Measured properties

## TiFe (Pm-3m, Z = 1, superlattice lines not definitely detectable, X-ray diffraction)
Measured results
unit cell volume: 26.36 Å³, or 13.18 Å³ per atom

## UH8S2O12 (Pnma, Z = 4, diffraction)
Measured results
unit cell volume: 923.4 Å³, or 10.04 Å³ per atom